zinc-blende BP; DFT-PBEsol; direction-averaged hole mass mh (harmonic mean) 0.277 m0; G_VRH 163.6 GPa; isotropic Young's modulus in the Voigt–Reuss–Hill (VRH) scheme 371.1 GPa; elastic constant C11 346.0 GPa; elastic constant C12 80.72 GPa; vs experimental value: shear modulus = 136 GPa, Young's modulus = 324 GPa, C11 = 315 GPa (zincblende), C12 = 83 GPa (single crystal, picosecond interferometry at room temperature)